Calculated properties

| compound | symmetry | system | measured | theory | volume [Å³ per atom] |
|---|---|---|---|---|---|
| TaRuAu | I4mm, no. 107 | - | - | DFT (r2SCAN) | 16.3 |
| Y(C₂N₃)(CN₂) | Pnma, no. 62 | - | - | r2SCAN+rVV10 | 12.2 |
| Sc₅Ru₄Pb | R3̄m, no. 166 | - | - | DFT (r2SCAN) | 17.6 |
| Al | P6/mmm, no. 191 | - | Al (Fm-3m): volume 16.41 Å³/atom (diffraction) | DFT (r2SCAN) | 22.3 |
| LiSr(CN₂)(OCN) | Cmcm, no. 63 | - | - | DFT (r2SCAN) | 14.8 |
| KNa(OH)₂ | I4/mcm, no. 140 | - | - | DFT (r2SCAN) | 11.8 |
| Ba₄AlGaTe₈ | Pm, no. 6 | - | - | DFT (PBEsol) | 35.2 |
| Pb₂Mg₃S₄Se | R3m, no. 160 | - | - | SevenNet-0 (machine-learned potential) | 28.1 |
| Al₆Si₅ | R3̄c, no. 167 | biaxially strained by -2.4% in the (0001) plane | - | MS-B86bl | 18.7 |
| Pb₂RhF₇ | P2₁/c, no. 14 | - | volume 14.57 Å³/atom (diffraction) | DFT (r2SCAN) | 14.6 |
| Co₃Pd | P6̄m2, no. 187 | - | - | DFT (r2SCAN) | 12.0 |
| Mo3MnGa2C2 | P3m1 | - | - | DFT (r2SCAN) | 12.8 |
| Ra3SnO | Pm-3m | - | - | r2SCAN+rVV10 | 35.5 |
| LaGaSiN | P4/nmm, no. 129 | - | - | DFT (PBEsol) | 17.3 |
| Y8Ag2In | C2/m | - | - | DFT (r2SCAN) | 28.9 |
| Ca₂AgSi | Fm3̄m, no. 225 | - | - | DFT (r2SCAN) | 23.8 |
| Sr₂Mg₃S₅ | Pmn2₁, no. 31 | - | - | DFT (r2SCAN) | 24.7 |
| Ni2AuIn2 | P3m1 | at 16 GPa | - | DFT (r2SCAN) | 15.2 |
| Mg2HgZnTe4 | Cm | - | - | PET-OMAD-S (machine-learned potential) | 32.3 |
| BaSr2CaSb2O | I4mm | - | - | MACE-MPA-0 (machine-learned potential) | 31.4 |
| HfZrMoNi | P4mm, no. 99 | - | - | BEEF-vdW | 17.6 |
| Cs2Ag2HfSeS3 | P1 | - | - | DFT (PBEsol) | 28.5 |
| Ta₂IrAu | P4/mmm, no. 123 | - | - | DFT (r2SCAN) | 16.6 |
| HfRuVSi₂ | I4̄m2, no. 119 | - | - | MACE-MPA-0 (machine-learned potential) | 15.2 |
| Cu5AlO3S | P-1 | - | - | r2SCAN+rVV10 | 11.9 |
| Mn | Cmcm, no. 63 | - | Mn (I-43m): volume 12.21 Å³/atom (298 K, diffraction) | DFT (r2SCAN) | 15.0 |
| OsAs₆O₁₂ | R3̄, no. 148 | - | - | rev-vdW-DF2 | 14.0 |
| Ag4SrSb2 | R-3m | - | volume 23.19 Å³/atom (295 K, diffraction) | PET-OMat-S (machine-learned potential) | 24.0 |
| HfZrPt | Pnma, no. 62 | - | - | DFT (r2SCAN) | 20.6 |
| ScZn₂SbO₆ | R3, no. 146 | under uniaxial strain of +3.6% in the [0001] direction | - | DFT-LDA | 11.1 |
| RbHS | Cmcm | - | - | PET-OMAD-S (machine-learned potential) | 24.9 |
| NaAgF₂ | R3̄m, no. 166 | - | - | DFT (r2SCAN) | 13.3 |